DFT results

crystal; symmetry; case; theory; remark; result; experiment
rhombohedral BC2V6; R-3; -1% biaxial strain parallel to (0001); GGA-PBEsol; -; "density of states within about 0.2 eV of the Fermi level 0.798 states/eV per atom; energy relative to the unstrained cell 3.814 meV/atom; mean in-plane stress, positive in tension -5.282 GPa"; -
Fm-3m Cu(110) on R-3m B6P(10-11); -; -; r2SCAN+rVV10; this method failed a lab check: work of separation; work of separation 2.77 J/m²; -
Ru7Al; Fm-3m; -; GGA-PBEsol; -; lowest optical phonon at the zone centre (negative if imaginary) 66.25 cm⁻¹; -
PtCu2Al4; Cmmm; -; sX-LDA; -; density of states within about 0.2 eV of the Fermi level 0.153 states/eV per atom; -
Li2VF4; Imma; -; r2SCAN+U; -; hole mass (along c) 44 m_e; -
orthorhombic ordered Hg0.25Zn0.75Se; Pmn21; -; HSEsol; -; magnetic moment 0.0 μB/atom; -
ScVB4; P6/mmm; (0001) surface; BEEF-vdW, on RPBE's structures; -; adsorption energy of O by BEEF-vdW -3.19 eV; -
tetragonal AgCuCdSiTe4; I-4; -; r2SCAN+rVV10; -; lattice thermal conductivity in its best direction at 300 K by the Boltzmann equation in r2SCAN 2.10 W/(m K); -
monoclinic KCr5S8(0 1 0) slab; C2/m; top layer KCr5S8, then KCr5S8, from the bulk band edges; HSE06; -; surface electron affinity 4.0 eV; -
Ti8C3As2N3; P-3m1; -; r²SCAN; -; "electrons per atom (filled shells, Ti 3d) 2.7; band centre from the Fermi level (filled shells, Ti 3d) -3.18 eV; electrons per atom (filled shells, C 2p) 3.4; band centre from the Fermi level (filled shells, C 2p) -3.36 eV; electrons per atom (filled shells, As 4s) 1.6; band centre from the Fermi level (filled shells, As 4s) -11.61 eV"; -
orthorhombic Sc4Sb3Se; Cmmm; -; r2SCAN+SOC; -; calculated band gap 0.0 eV; -
Zr2TiZn; P4/mmm; -; r²SCAN; metallic, and in good metals electrons carry most of the heat; "bulk over shear modulus 2.02; longitudinal sound speed 5.00 km/s; transverse sound speed 2.73 km/s; mean sound speed 3.04 km/s; Debye temperature 338 K; minimum lattice thermal conductivity 0.81 W/(m K)"; -
PtAu2Bi4; Cmmm; -; r2SCAN+rVV10; -; "interband ε2 (0.5 eV) 65; interband ε2 (0.75 eV) 42; interband ε2 (1 eV) 32; interband ε2 (1.25 eV) 29; interband ε2 (1.5 eV) 26; interband ε2 (2 eV) 17"; -
I4/mmm MoSi2(110) on Fm-3m Co2FeSi(111); -; -; r2SCAN+rVV10; -; "work of separation 4.62 J/m²; shortest distance across 2.23 Å; contact potential -0.48 eV"; -
LaNiRuB2; I-4m2; -; r²SCAN; -; states at the Fermi level 0.39 per eV per atom; -
epsilon-Ag3Sn; Pmmn; -1% biaxial strain in the (001) plane; GGA-PBEsol; -; volume 18 Å³/atom; unstrained Ag3Sn (Pmmn): volume = 18.49 Å³/atom (diffraction)
Sr2RhPdN; P4/mmm; -; r²SCAN; metallic, and in good metals electrons carry most of the heat; "bulk over shear modulus 2.10; longitudinal sound speed 4.46 km/s; transverse sound speed 2.41 km/s; mean sound speed 2.69 km/s; Debye temperature 287 K; minimum lattice thermal conductivity 0.67 W/(m K)"; -
rhombohedral SrNiH6(11-20) slab; R-3m; 11.6 Å thick layer; BEEF-vdW; -; calculated band gap 1.9 eV; -
Ba2Sn; Pnma; Sn vacancy, in the growth that favours it most; r2SCAN with HSE06 band edges; further charges may be stable; "formation energy with Fermi level at valence band top (charge +4) 0.64 eV; formation energy with Fermi level at valence band top (charge +3) -0.15 eV; formation energy with Fermi level at valence band top (charge +2) -0.23 eV; formation energy with Fermi level at valence band top (charge +1) 0.11 eV; formation energy with Fermi level at valence band top (charge 0) 0.47 eV"; -
C10H4Br4N2; Cc; -; HSE06; -; calculated band gap 4.2 eV; -
triclinic VS2I2; P-1; -; r²SCAN; -; formation energy -0.6 eV/atom; -
In3SnBi; C2/m; -; r2SCAN+rVV10; -; states at Fermi level with spin-orbit coupling 0.45 per eV per atom; -
FeTaTe3; P21/m; neutral Te vacancy, site 2e at 0.79 0.25 0.0, Te-rich; r2SCAN+rVV10; -; formation energy 2.4 eV; -
trigonal magnesium dibromide; P-3m1; -; r2SCAN-L; -; formation energy -1.6 eV/atom; formation enthalpy = -524.2 kJ/mol (powder, 298 K, solution calorimetry)